Calculated properties

| compound | symmetry | system | functional | volume at 300 K by SCPH in a learned potential [Å³ per atom] | vibrational entropy at 300 K by SCPH in a learned potential [J/(mol K)] | measured |
|---|---|---|---|---|---|---|
| LiSiBO4 | I-4 | temperature: 300 | PET-MAD, anharmonic (SCPH), at 300 K, on a structure that the potential relaxed and DFT didn't | 9.59 | 76.3 | volume = 9.29 Å³/atom (diffraction) |
| Au$_{2}$ZnZr | No. 225 | temperature: 300 | PET-OMAD, anharmonic (SCPH), at 300 K (on a structure that the potential relaxed and DFT didn't) | 17.55 | 180.4 | - |